Within r2SCAN meta-GGA, Tl2Mg(SeO4)2·6H2O (#14) is found to have a specific isochoric heat capacity cv at T = 298 K of 0.533 kJ/(kg K).
Within MS2, O6 Rb1 Te2 Y1 (#62) is found to have a cell parameter a of 13.768 Å, a unit-cell parameter b of 6.043 Å and a c-axis lattice parameter of 8.742 Å. Experimentally, it has a = 13.728, b = 6.041, c = 8.632 Å (298 K, diffraction, on the paper's own axes).
Within r2SCAN meta-GGA, ordered Hf0.5Ti0.5NbGe(100) (#107) (5.7 Å film) is found to have a mean NN distance of 2.673 Å, a slab thickness d between the centres of the outermost atoms of 3.963 Å and a minimum atomic pair distance r_min of 2.545 Å.
Within r2SCAN meta-GGA, Ga1 Nb1 Rh1 (#189) is found to have an atomic volume of 15 Å^3/atom.